Laboratory data

[measured] HoTe (Fm-3m, Z = 4): volume of the unit cell = 223.9 Å³
[measured] Sm2Mn3Cu9P7 (P-6, Z = 1, 173 K, diffraction): volume of the unit cell = 307.1 Å³